{"compound": "strontium orthoborate", "space_group": "#167", "method": "an estimate of Ce³⁺'s light (r2SCAN+U ΔSCF and a learned potential's force constants, scaled to measurement)", "estimated Ce³⁺ 5d→4f emission energy [eV]": 3.09}
{"compound": "Na5Y4Si4O16F", "space_group": "I-4", "method": "an estimate of Ce³⁺'s light (PBEsol ΔSCF and a learned potential's force constants, scaled to measurement)", "estimated Ce³⁺ 5d→4f emission energy [eV]": 3.23}
{"compound": "Al2 Ca1 N2 O1", "space_group": "#36", "method": "an estimate of Ce³⁺'s light (r2SCAN+U ΔSCF and a learned potential's force constants, scaled to measurement)", "estimated Ce³⁺ 5d→4f emission energy [eV]": 2.40}
{"compound": "strontium lutetium oxide", "space_group": "#62", "system": "site: Sr", "method": "an estimate of Ce³⁺'s light (r2SCAN+U ΔSCF and a learned potential's force constants, scaled to measurement)", "estimated Ce³⁺ 5d→4f emission energy [eV]": 2.71}
{"compound": "Gd1 I4 Na1", "space_group": "#10", "method": "an estimate of Ce³⁺'s light (PBEsol ΔSCF and a learned potential's force constants, scaled to measurement)", "estimated Ce³⁺ 5d→4f emission energy [eV]": 2.91}